Reported measurements

Q: What unit cell volume has been measured for K2Zn3H2S3O12F4 (Cmc21, 104 atoms per cell, diffraction)?
A: 1325 Å³, or 12.74 Å³ per atom.

Task: give the experimental result for NaBr (rock salt, Fm-3m, 8 atoms per cell, X-ray diffraction).
Answer: unit cell volume 210.6 Å³, or 26.33 Å³ per atom

Task: give the experimental result for Ba3Al2Si3O12 (Ia-3d, 160 atoms per cell, diffraction).
Answer: unit cell volume 1875 Å³, or 11.72 Å³ per atom

Q: What unit cell volume has been measured for HoB4 (tetragonal, P4/mbm, 20 atoms per cell)?
A: 201.3 Å³, or 10.07 Å³ per atom.